Simulation summary

MS0 gives In₂IClBr₄ (P1) (remark: doubtful) a hole effective mass (harmonic mean over directions) of 1.535 m_e.

HSE06 predicts that the (110) surface of AuSc3O6 (P-1) (ending in O over O and O, from the bulk band edges) has a surface EA of 3.96 eV.

r2SCAN+rVV10 gives amorphous Hf₀.₅₆La₀.₂₇Si₀.₁₇O₁.₀₅₂N₀.₅₄₂ (remark: a learned potential made the glass; this method failed its lab check; its conductivities tend to be low) an AF thermal conductivity at room temperature of 0.705 W/mK and a heat diffusivity at room temperature of 0.313 mm²/s.

HSE06 with spin–orbit coupling gives electrons in the conduction band of Bi₆HfO₈(PO₄)₂ (C2) a Seebeck coefficient at room temperature and a carrier concentration of 1e+18 cm⁻³ of -526 μV/K, a Seebeck coefficient at room temperature and a carrier concentration of 1e+19 cm⁻³ of -328 μV/K, a Seebeck coefficient at room temperature and a carrier concentration of 1e+20 cm⁻³ of -138 μV/K and a Seebeck coefficient at room temperature and a carrier concentration of 1e+21 cm⁻³ of -17 μV/K.

HSE06 predicts that Lu₂O₂(O₂) (P3̄m1) has a calculated electronic band gap of 4.88 eV.

r2SCAN with spin–orbit coupling gives C8H18Cl4N2O4Pt (P21/c) a r2SCAN gap with SOC of 2.30 eV.

r²SCAN predicts that amorphous Si80Zn20 oxide (remark: a learned potential made the glass) has a static k value of 4.961.

r2SCAN+rVV10 with HSE06 band edges predicts that a Cr atom occupying a Sn lattice site (Cr_Sn) in platinum tin sulfide Pt₂SnS₆ (C2/m) (remark: further charges may be stable) has a number of unpaired electrons in the -1 charge state of 3.

r²SCAN gives a (112̄3) slab of titanium rhenium boride Ti₁₁ReB₂₄ (R3̄m) an E_surf of 3.48 J m⁻².

r²SCAN predicts that Ta2Ru5B2As (P4/mbm) has an unscreened Drude ħω_p of 3.36 eV, a smallest eigenvalue of the unscreened plasma frequency tensor of 2.20 eV, a percentage of solar radiation absorbed by an opaque slab of 47 %, a visible light transmission (VLT) through a 10 nm film of 16 %, a hyperbolic window width of 0.02 eV and an average imaginary part of the interband relative permittivity (800–2500 nm) of 18.

r2SCAN with spin–orbit coupling predicts that electrons in Zn3Sb2 (C2/m) (remark: The undoped crystal's own electrons and holes change the coefficient by 10 μV/K or more up to 10¹⁹ per cm³ at 300 K, up to 10¹⁹ at 600 K and up to 10²⁰ at 900 K, and the second set's often at heavier doping and lower temperature too. Those values hang on the overlap, and on giving electrons and holes the same relaxation time. r2SCAN can close a real gap. HSE06 gives these bands no gap) has a Seebeck coefficient at 600 K and a carrier concentration of 1e+18 cm⁻³ of -35 μV/K, a Seebeck coefficient at 600 K and a carrier concentration of 1e+19 cm⁻³ of -41 μV/K, a Seebeck coefficient at 600 K and a carrier concentration of 1e+20 cm⁻³ of -48 μV/K and a Seebeck coefficient at 600 K and a carrier concentration of 1e+21 cm⁻³ of -75 μV/K.

r²SCAN gives the Mg-Ni-Cu compound Mg₂NiCu₃ (R3̄m) a resistivity ρ at 300 K of 6.7 μΩ·cm.

r2SCAN with spin–orbit coupling gives C₁₂H₂₂N₄O₁₀ (P1̄) a valence-band spin splitting of 0.00 meV, a valence-band spin-splitting coefficient α of 0.00 eV Å, a magnitude of the conduction-band spin splitting of 0.00 meV and a spin-splitting coefficient α_CB of 0.00 eV Å.

r²SCAN gives LaSc2O4 (Cmcm) a net magnetic moment μ of 0.00 μB per atom.

r²SCAN predicts that Tc3Ru (P63/mmc) has a reflectance trough wavelength of 570 nm and a reflectance at the dip minimum of 60 %.

r2SCAN with HSE06 band edges gives a H interstitial (Hᵢ) in yttrium copper sulfide YCuS₂ (Pnma) a (+1/−1) level relative to the valence band maximum of 1.64 eV and a (+1/−1) level's depth below the conduction band minimum of 1.03 eV.

HSE06 gives a N atom occupying a Se lattice site (N_Se) in barium yttrium aluminum selenide Ba₂YAlSe₅ (P1̄) (site multiplicity 2, Wyckoff letter i, coordinates 0.21, 0.41, 0.93) a (+1/−1) level relative to the valence band maximum of 0.86 eV and a (+1/−1) level's depth below the conduction band minimum of 1.67 eV.

PBEsol gives LaPdSi2 (Cmcm) a density of states within about 0.2 eV of the Fermi energy of 0.403 states/eV per atom.

r2SCAN+U gives the magnesium manganese indium oxide MgMnInO₄ (P4₁22) (at 300 kelvin) a κ_L of 14 W/mK, a phonon thermal conductivity of the isotopically pure crystal of 14 W/mK, a lattice contribution to the thermal conductivity with 100 nm grains of 7.5 W/mK, a lattice heat diffusivity of 5.3 mm²/s, a heat capacity at constant volume (C_v) of 2.74 MJ/(m³ K) and a heat-capacity-weighted relative anharmonic linewidth (% of phonon frequency) of 1.5.

r²SCAN gives B2 TiCo (Pm-3m) a maximum local magnetic moment of 1.40 μB, a saturation magnetic polarisation J_s of 0.39 T, an abs(P(E_F)) of 66 % and an energy gain of the FM state over the most stable alternative spin configuration of 84 meV per magnetic atom.

r2SCAN with spin–orbit coupling gives electrons in the conduction band of barium platinum oxide Ba₂PtO₃ (Immm) (remark: The undoped crystal's own electrons and holes change the coefficient by 10 μV/K or more up to 10¹⁹ per cm³ at 600 K and up to 10²⁰ at 900 K, and the second set's often at heavier doping and lower temperature too. Those values hang on the gap, and on giving electrons and holes the same relaxation time. r2SCAN usually makes a gap too narrow. HSE06 gives these bands a gap of 1.71 eV) a peak thermoelectric power factor per relaxation time at room temperature of 29 ×10¹⁰ W/(m K² s), a peak thermoelectric power factor per relaxation time at 600 K of 64 ×10¹⁰ W/(m K² s) and a peak thermoelectric power factor per relaxation time at 900 K of 91 ×10¹⁰ W/(m K² s).

LC-ωPBE gives weissbergite (TlSbS2) (P-1) (on the r2SCAN+rVV10 structure) a calculated direct band gap of 6.09 eV. Experimentally, TlSbS2 (P-1) has a smallest direct gap of 1.69 eV (300 K, reflectivity).

r2SCAN+U predicts that the strontium lanthanum nickel oxide SrLaNiO₄ (Cmcm) has a bulk-to-shear modulus ratio of 1.88, a longitudinal sound velocity v_L of 6.29 km s⁻¹, a transverse wave speed c_T of 3.51 km s⁻¹, an average sound speed v_avg of 3.91 km s⁻¹, a T_D of 495 K and a minimum lattice thermal conductivity of 1.3 W/mK. Experiment gives SrLaNiO4 (tetragonal K2NiF4 type, I4/mmm) a Debye temperature of 405 K (ceramic, calorimetric, low-temperature specific heat below 16 K).

r²SCAN gives the tantalum vanadium carbide TaV₅C₆ (C2/m) a 44 component of the elastic stiffness tensor in Voigt notation of 237 GPa, a 55 component of the elastic stiffness tensor in Voigt notation of 235 GPa, a 66 component of the elastic stiffness tensor in Voigt notation of 215 GPa, a 15 component of the elastic stiffness tensor in Voigt notation of -23.0 GPa, a 25 component of the elastic stiffness tensor in Voigt notation of 13.5 GPa and a 35 component of the elastic stiffness tensor in Voigt notation of 1.6 GPa.